formula; space group; system; theory; remark; atomic volume [A^3/atom]; expt.
Cs2TeSe2; Immm; -; DFT-r2SCAN; -; 37.6; -
monoclinic Cu5O6; C2/m; -; r2SCAN+rVV10; -; 10.3; -
monoclinic K2NaO4V; P2_1/m; -; DFT-r2SCAN; -; 16.1; -
NiSeO4; Cmcm; -; DFT-r2SCAN; -; 11.6; volume 11.58 Å³/atom (diffraction)
PtCuBe2; Fm-3m; -; DFT-PBEsol; -; 10.4; -
NiSe2; Pa-3; -; DFT-PBE; -; 17.4; volume 17.65 Å³/atom (diffraction)
C11b Ni2Ta; -; -; EAM (force field); doubtful: it relaxed to a cell whose proportions differ from the given one's by over 8%; 12.7; volume 13.11 Å³/atom (diffraction)
NiAs-type IrSn; P6_3/mmc; -0.8% biaxial strain in the (0001) plane; optB88-vdW; -; 20.4; unstrained IrSn (P63/mmc): volume 19.05 Å³/atom (diffraction)
Cr3Si-type AlMo3; -; -; DFT (LDA); -; 14.7; -
monoclinic CuO3V; P2_1/m; no spin; DFT-r2SCAN; -; 11.4; -
hexagonal Ag5Sr; P6/mmm; -; DFT-PBEsol; -; 20.8; volume 21.47 Å³/atom (diffraction)
rhombohedral IrSTh2; R-3m; -; DFT-r2SCAN; -; 25.8; -
cubic Li3Pd4Zr; Im-3m; -; DFT-r2SCAN; -; 14.8; -
Ta3Al5; P4/mmm; -; DFT-PBEsol; -; 16.0; -
monoclinic tin hexaselenohypodiphosphate; P2_1/c; -; r2SCAN+rVV10; -; 25.9; volume 25.25 Å³/atom (diffraction)
NaCl-type calcium monosulfide; -; -1% uniaxial strain along [001]; MACE-MPA-0+D3(BJ) (machine-learned potential); -; 22.3; unstrained CaS (Fm-3m): volume 23.03 Å³/atom (diffraction)
AlP; I-43d; -; DFT-r2SCAN; -; 19.8; -
half-Heusler LiMgBi; F-43m; -; DFT-HSE06; -; 25.8; -
tetragonal Lu5Ni2Sb; I4/mcm; -; r2SCAN+rVV10; -; 22.0; -
orthorhombic O3TiTl2; Pnma; -; DFT-r2SCAN; -; 19.3; -
trigonal Cl4O3S2; P3; -; rev-vdW-DF2; -; 25.4; -
RbAgAu2Te2; Cmme; -; r2SCAN+rVV10; -; 29.9; -
tetragonal C2HfSi; P-4m2; -0.75% biaxial strain in the (001) plane; PW91; -; 13.1; -
monoclinic trilithium tantalate; C2/m; -; DFT-r2SCAN; -; 9.2; Li3TaO4 (C2/c): volume 9.43 Å³/atom (293 K, diffraction)
rock-salt sodium fluoride; -; -; PBE+D3; -; 12.4; volume 12.49 Å³/atom (341 K, diffraction)
InVNAs; R3m; -; DFT-PBEsol; doubtful; 16.6; -
rhombohedral CuNbS2; R3m; -; DFT-PBEsol; -; 16.2; -
Y2BeN2S; R-3m; -; DFT-r2SCAN; -; 17.0; -
orthorhombic AuF7Mg; Imma; -; DFT-r2SCAN; -; 14.7; -
BaPbHfSnO6; P4/mmm; 2 + 2 superlattice; SevenNet-0 (machine-learned potential); -; 14.5; -
tetragonal CoMnSb; P4/nmm; -; DFT-r2SCAN; -; 16.8; -
cubic F6MgRa2; Fm-3m; -; DFT-HSE06; -; 16.1; -